DFT results

DFT-r2SCAN gives RbKCu4Si2 (P-6m2) a density of 4.05 g/cm³, a signed distance to the hull of all other phases (positive above) of 17 meV per atom, an atomization energy per atom of 3.38 eV per atom and a density of states at the Fermi energy of 0.43 per eV per atom.
DFT-r2SCAN gives Cs4Na3Ac7O14 (P3m1) a high-frequency dielectric constant ε∞ of 3.55, a lowest Γ-point optical vibrational wavenumber of 9 1/cm, a highest zone-centre phonon wavenumber with the longitudinal-optical (LO) correction of 485 1/cm, a mean wavenumber of the polar vibrational modes of 132 1/cm and an ε_ionic of 13.1.
PBEsol+D3(BJ) predicts that a neutral native Te interstitial in rhombohedral Sb2Te3 (under +3% of biaxial strain in the (0001) plane, 35-atom cell) has a calculated E_LUMO − E_HOMO of 0.000 eV.
r²SCAN+rVV10 predicts that CdAlCl4 (P-1) has a density of 2.92 g/cm³, a signed distance to the hull of all other phases (positive above) of 12 meV per atom and an atomization energy per atom of 3.30 eV per atom.
PBEsol, fully quasi-harmonic gives SrRu2P2 (I4/mmm) a direction-averaged CLTE (PBEsol, full QHA, T = 300 K) of 10.2 ×10⁻⁶ K⁻¹.
DFT-PBEsol predicts that YNi2B2C (I4/mmm) has a N(E) within ~0.2 eV of EF of 0.476 states/eV per atom, a polarization-averaged intraband plasma energy of 4.578 eV, a Drude ħω_p (ab-plane component) of 4.768 eV, a c-axis Drude plasma frequency of 4.173 eV, an orientation-averaged ρλ product of 10.08 10⁻¹⁶ Ω m² and a ρλ figure of merit for basal-plane transport of 9.265 10⁻¹⁶ Ω m². Experimentally, YNi2B2C (I4/mmm) has a plasma energy of 4.25 eV (by reflectance and electron energy loss) and a plasma energy of 4.25 eV (reflectance and EELS).
r²SCAN+U predicts that Co2PdF6 (P-31m) has a maximum atomic magnetic moment μ_max of 2.62 Bohr magnetons and a magnetisation μ0M of 0.42 T.
r²SCAN+D4, averaged at 300 K gives LuCuSeS (P21/m) an avg. mh* of 0.87 m₀.
DD-RSH-CAM with spin-orbit coupling gives MgIn2Te4 (I-4) a calculated DD-RSH-CAM direct–fundamental gap difference Eg,dir − Eg of 0.00 eV.
DFT-PBEsol predicts that beta-Li3N (-3% uniaxial strain along [1-100]) has a B0 of 73 GPa.
DFT-PBEsol predicts that Re (Fm-3m) has an average volume per atom of 14.6 Å^3/atom. Measurements on Re (P63/mmc) find a volume of 14.71 Å³/atom (diffraction).
DFT-r2SCAN gives Ba2AgAuPb6 (Amm2) a density of 9.48 g/cm³, a signed distance to the hull of all other phases (positive above) of 6 meV per atom, an atomization energy per atom of 3.16 eV per atom and a density of states at the Fermi energy of 0.32 per eV per atom.
PET-MAD, anharmonic (SCPH), static frequency at 300 K, on a structure that the potential relaxed and DFT didn't gives BeZnPBr (I212121) (temperature: 300) a lowest static optical phonon frequency at Γ (SCPH, ML potential, 300 K) of -87 1/cm.
DFT-PBEsol gives NbTiN2 (R3m) a min. optical phonon freq. at Γ (imag. as negative) of 145.9 1/cm.
DFT-PBE predicts that NaHg2 (P6/mmm) has a density of 9.09 g/cm³, a signed distance to the hull of all other phases (positive above) of -26 meV per atom, an atomization energy per atom of 0.73 eV per atom and a density of states at the Fermi energy of 0.34 per eV per atom. As measured, NaHg2 (P6/mmm) has a density of 9.96 g/cm³ (modified AlB2 type, X-ray density from lattice parameters).
DFT-r2SCAN gives TaVC (P3m1) a min. optical phonon freq. at Γ (imag. as negative) of 172.9 1/cm, a phonon contribution to the basal-plane electrical resistivity at 300 K of 25.12 micro-ohm cm, a phonon resistivity ρph parallel to c at T = 300 K of 20.39 micro-ohm cm, a dimensionless electron–phonon coupling λel-ph of 0.186 and an electronic mean free path ℓ at 300 K of 11.38 nm.
PBE+D3(BJ) gives a sheet of ZrTiSe4 (P2/m) (1 layer) a cleavage energy of 0.51 J m⁻².
r²SCAN+U gives Li3CrF6 (Fm-3m) a formation enthalpy of -2.95 eV per atom.
r²SCAN+U fit to orders predicts that Co3Cr2F15 (Pnma) (transition: Néel) has a T_N^MF (total-energy mapping) of 493 K, a paramagnetic Curie temperature θp by total-energy mapping of magnetic orders of -421 K, a magnon bandwidth from energy mapping of 68 meV and a spin-wave speed c from a spin model fitted to the energies of magnetic orderings of 13.5 km s⁻¹.
DFT-r2SCAN predicts that ThAlSi2 (P-3m1) has a net magnetization of 0.00 μB/atom.
DFT-HSE06 predicts that PbB2O3F2 (P6_3cm) has a calculated bandgap of 6.83 eV.
r²SCAN+rVV10 gives CCl4 (I-42m) a density of 2.09 g/cm³, a signed distance to the hull of all other phases (positive above) of -30 meV per atom and an atomization energy per atom of 2.90 eV per atom.
r²SCAN, of the electrons alone, at long wavelengths predicts that RbCaIrH6 (F-43m) has a refractive index (RI) of 1.858 and a birefringence Δn of 0.000.
DFT-r2SCAN gives Mg26CrO27 (I4/mmm) a density of 3.69 g/cm³, a signed distance to the hull of all other phases (positive above) of 24 meV per atom and an atomization energy per atom of 5.23 eV per atom.